PBEsol run on ScPdNiGa [No. 216] finished: lowest optical-branch frequency at the BZ center (negative for an imaginary mode) = 110.7 cm^-1, average linear thermal expansion coefficient at room temperature = 15.04 10⁻⁶/K, heat-capacity-weighted average of the mode Grüneisen parameters at room temperature = 2.395, Cp(300 K) = 99.48 J/(mol K), absolute entropy at 298.15 K = 145.68 J/(mol K)
PET-OMAD-S (machine-learned potential) run on aluminium tantalate (AlTaO4) [No. 13] finished: lowest optical-branch frequency at the BZ center (negative for an imaginary mode) = 120.2 cm^-1, average linear thermal expansion coefficient at room temperature = 4.709 10⁻⁶/K, heat-capacity-weighted average of the mode Grüneisen parameters at room temperature = 1.019, Cp(300 K) = 106.74 J/(mol K), absolute entropy at 298.15 K = 91.32 J/(mol K); vs measured: AlTaO4 (C2/m): heat capacity = 97.08 J/(mol K) (polycrystal, 273 K, DSC)
PET-OMAD-S (machine-learned potential) run on Ca2AuAs [Fm-3m] finished: lowest optical-branch frequency at the BZ center (negative for an imaginary mode) = 69.08 cm^-1, average linear thermal expansion coefficient at room temperature = 19.80 10⁻⁶/K, heat-capacity-weighted average of the mode Grüneisen parameters at room temperature = 1.805, Cp(300 K) = 99.60 J/(mol K), absolute entropy at 298.15 K = 170.84 J/(mol K)
r2SCAN run on ScAgTe2 [No. 113] finished: lowest optical-branch frequency at the BZ center (negative for an imaginary mode) = 41.14 cm^-1, average linear thermal expansion coefficient at room temperature = 15.15 10⁻⁶/K, basal-plane linear expansion coefficient α⊥ at room temperature = 29.69 10⁻⁶/K, linear thermal expansivity along c at room temperature = -13.92 10⁻⁶/K, heat-capacity-weighted average of the mode Grüneisen parameters at room temperature = 1.555, Cp(300 K) = 99.04 J/(mol K)
PBEsol run on lanthanum yttrium oxide (LaYO3) [No. 11] finished: lowest optical-branch frequency at the BZ center (negative for an imaginary mode) = 91.79 cm^-1, average linear thermal expansion coefficient at room temperature = 10.41 10⁻⁶/K, heat-capacity-weighted average of the mode Grüneisen parameters at room temperature = 1.627, Cp(300 K) = 106.00 J/(mol K), absolute entropy at 298.15 K = 116.70 J/(mol K); vs measured: LaYO3 (Pnma): linear thermal expansion coefficient = 11.1 10⁻⁶/K (doped with 10 mol% Sr, dry air, dilatometry)
PET-OMAD-S (machine-learned potential) run on V3Mo [No. 225] finished: lowest optical-branch frequency at the BZ center (negative for an imaginary mode) = 196.7 cm^-1, average linear thermal expansion coefficient at room temperature = 8.164 10⁻⁶/K, heat-capacity-weighted average of the mode Grüneisen parameters at room temperature = 1.603, Cp(300 K) = 93.48 J/(mol K), absolute entropy at 298.15 K = 115.28 J/(mol K)
PET-OMAD-S (machine-learned potential) run on Rh2CuGe [Fm-3m] finished: lowest optical-branch frequency at the BZ center (negative for an imaginary mode) = 176.9 cm^-1, average linear thermal expansion coefficient at room temperature = 11.27 10⁻⁶/K, heat-capacity-weighted average of the mode Grüneisen parameters at room temperature = 2.313, Cp(300 K) = 96.28 J/(mol K), absolute entropy at 298.15 K = 130.16 J/(mol K)
r2SCAN run on WAl [P4/nmm] finished: lowest optical-branch frequency at the BZ center (negative for an imaginary mode) = 152.2 cm^-1, average linear thermal expansion coefficient at room temperature = 6.491 10⁻⁶/K, heat-capacity-weighted average of the mode Grüneisen parameters at room temperature = 1.576, Cp(300 K) = 45.98 J/(mol K), absolute entropy at 298.15 K = 54.42 J/(mol K)
r2SCAN run on BeHgS2 [R3m] finished: lowest optical-branch frequency at the BZ center (negative for an imaginary mode) = 55.24 cm^-1, average linear thermal expansion coefficient at room temperature = 8.743 10⁻⁶/K, basal-plane linear expansion coefficient α⊥ at room temperature = 13.70 10⁻⁶/K, linear thermal expansivity along c at room temperature = -1.179 10⁻⁶/K, heat-capacity-weighted average of the mode Grüneisen parameters at room temperature = 0.971, Cp(300 K) = 87.12 J/(mol K)
LDA run on mercury(II) fluoride (HgF2) [No. 225] finished: lowest optical-branch frequency at the BZ center (negative for an imaginary mode) = 214.3 cm^-1, average linear thermal expansion coefficient at room temperature = 17.63 10⁻⁶/K, heat-capacity-weighted average of the mode Grüneisen parameters at room temperature = 2.297, Cp(300 K) = 70.86 J/(mol K), absolute entropy at 298.15 K = 95.52 J/(mol K)
r2SCAN run on Sc2YAlO6 [No. 148] finished: lowest optical-branch frequency at the BZ center (negative for an imaginary mode) = 153.1 cm^-1, average linear thermal expansion coefficient at room temperature = 5.350 10⁻⁶/K, heat-capacity-weighted average of the mode Grüneisen parameters at room temperature = 0.946, Cp(300 K) = 188.2 J/(mol K), absolute entropy at 298.15 K = 159.2 J/(mol K)
r2SCAN run on A15 Mo3Ir finished: lowest optical-branch frequency at the BZ center (negative for an imaginary mode) = 87.82 cm^-1, average linear thermal expansion coefficient at room temperature = 7.232 10⁻⁶/K, heat-capacity-weighted average of the mode Grüneisen parameters at room temperature = 2.477, Cp(300 K) = 99.36 J/(mol K), absolute entropy at 298.15 K = 143.72 J/(mol K)
PET-OMAD-S (machine-learned potential) run on half-Heusler HfCoBi finished: lowest optical-branch frequency at the BZ center (negative for an imaginary mode) = 151.5 cm^-1, average linear thermal expansion coefficient at room temperature = 8.359 10⁻⁶/K, heat-capacity-weighted average of the mode Grüneisen parameters at room temperature = 1.576, Cp(300 K) = 72.06 J/(mol K), absolute entropy at 298.15 K = 107.52 J/(mol K)
PBEsol run on AuPO4 [C2/c] finished: lowest optical-branch frequency at the BZ center (negative for an imaginary mode) = 95.35 cm^-1, heat-capacity-weighted average of the mode Grüneisen parameters at room temperature = 0.166, Cp(300 K) = 99.36 J/(mol K), absolute entropy at 298.15 K = 108.60 J/(mol K)
PBEsol run on MgY2HfO6 [No. 148] finished: lowest optical-branch frequency at the BZ center (negative for an imaginary mode) = 123.8 cm^-1, mean high-frequency relative permittivity = 4.217, average linear thermal expansion coefficient at room temperature = 0.001 10⁻⁶/K, heat-capacity-weighted average of the mode Grüneisen parameters at room temperature = 0.000, Cp(300 K) = 196.1 J/(mol K), absolute entropy at 298.15 K = 199.2 J/(mol K)
r2SCAN run on GaAlAsSb [P3m1] finished: lowest optical-branch frequency at the BZ center (negative for an imaginary mode) = 53.65 cm^-1, average linear thermal expansion coefficient at room temperature = 5.246 10⁻⁶/K, basal-plane linear expansion coefficient α⊥ at room temperature = 5.246 10⁻⁶/K, linear thermal expansivity along c at room temperature = 5.245 10⁻⁶/K, heat-capacity-weighted average of the mode Grüneisen parameters at room temperature = 0.673, Cp(300 K) = 92.28 J/(mol K)
PBEsol run on NbAu [No. 67] finished: lowest optical-branch frequency at the BZ center (negative for an imaginary mode) = 43.19 cm^-1, average linear thermal expansion coefficient at room temperature = 9.532 10⁻⁶/K, heat-capacity-weighted average of the mode Grüneisen parameters at room temperature = 2.241, Cp(300 K) = 49.68 J/(mol K), absolute entropy at 298.15 K = 77.56 J/(mol K)
PET-OMAD-S (machine-learned potential) run on zirconium(IV) nitride (Zr3N4) [No. 12] finished: lowest optical-branch frequency at the BZ center (negative for an imaginary mode) = 121.2 cm^-1, average linear thermal expansion coefficient at room temperature = 6.455 10⁻⁶/K, heat-capacity-weighted average of the mode Grüneisen parameters at room temperature = 1.541, Cp(300 K) = 132.65 J/(mol K), absolute entropy at 298.15 K = 125.44 J/(mol K)
PBEsol run on Ti2W [No. 139] finished: lowest optical-branch frequency at the BZ center (negative for an imaginary mode) = 173.5 cm^-1, average linear thermal expansion coefficient at room temperature = 6.388 10⁻⁶/K, heat-capacity-weighted average of the mode Grüneisen parameters at room temperature = 1.125, Cp(300 K) = 74.67 J/(mol K), absolute entropy at 298.15 K = 106.02 J/(mol K)
r2SCAN run on VIrGe [F-43m] finished: lowest optical-branch frequency at the BZ center (negative for an imaginary mode) = 220.9 cm^-1, average linear thermal expansion coefficient at room temperature = 5.860 10⁻⁶/K, heat-capacity-weighted average of the mode Grüneisen parameters at room temperature = 1.556, Cp(300 K) = 69.15 J/(mol K), absolute entropy at 298.15 K = 85.62 J/(mol K)
PET-OMAD-S (machine-learned potential) run on orthorhombic iron disulphide (FeS2), at 2 GPa finished: lowest optical-branch frequency at the BZ center (negative for an imaginary mode) = 199.0 cm^-1, average linear thermal expansion coefficient at room temperature = 6.777 10⁻⁶/K, heat-capacity-weighted average of the mode Grüneisen parameters at room temperature = 1.319, Cp(300 K) = 61.29 J/(mol K), absolute entropy at 298.15 K = 51.84 J/(mol K); vs measured: FeS2 (Pa-3) at ambient pressure: linear thermal expansion coefficient = 8.9 10⁻⁶/K (320 K); FeS2 (Pnnm) at ambient pressure: heat capacity = 62.43 J/(mol K) (298.15 K, evaluated compilation); FeS2 (marcasite, Pnnm) at ambient pressure: standard entropy = 53.89 J/(mol K) (298.15 K); FeS2 (pyrite, Pa-3) at ambient pressure: Grüneisen parameter = 1.47
r2SCAN run on B3P2Bi [No. 156] finished: lowest optical-branch frequency at the BZ center (negative for an imaginary mode) = 53.08 cm^-1, average linear thermal expansion coefficient at room temperature = 3.805 10⁻⁶/K, heat-capacity-weighted average of the mode Grüneisen parameters at room temperature = 0.741, Cp(300 K) = 102.48 J/(mol K), absolute entropy at 298.15 K = 100.80 J/(mol K)
r2SCAN run on W2IrRu [No. 123] finished: lowest optical-branch frequency at the BZ center (negative for an imaginary mode) = 105.7 cm^-1, average linear thermal expansion coefficient at room temperature = 6.522 10⁻⁶/K, heat-capacity-weighted average of the mode Grüneisen parameters at room temperature = 2.466, Cp(300 K) = 98.92 J/(mol K), absolute entropy at 298.15 K = 143.92 J/(mol K)
PBEsol run on Ga2PSb [No. 12] finished: lowest optical-branch frequency at the BZ center (negative for an imaginary mode) = 68.74 cm^-1, average linear thermal expansion coefficient at room temperature = 20.50 10⁻⁶/K, heat-capacity-weighted average of the mode Grüneisen parameters at room temperature = 2.266, Cp(300 K) = 100.96 J/(mol K), absolute entropy at 298.15 K = 163.24 J/(mol K)